DFT results

| crystal | space group | system | functional | V/N [A^3/atom] | observed |
|---|---|---|---|---|---|
| Mg4 Se1 Te3 | R3m, #160 | -0.8% biaxial strain in the (0001) plane | DFT (PBEsol) | 31.2 | - |
| Ni2 Pt1 Si4 | R-3m, #166 | - | DFT (PBEsol) | 13.5 | - |
| Cs2 Hg3 I8 | Cm, #8 | - | HSEsol | 45.8 | volume = 45.23 Å³/atom (294 K, diffraction) |
| Sc3CrO6 | R-3 | - | r²SCAN+U | 11.4 | - |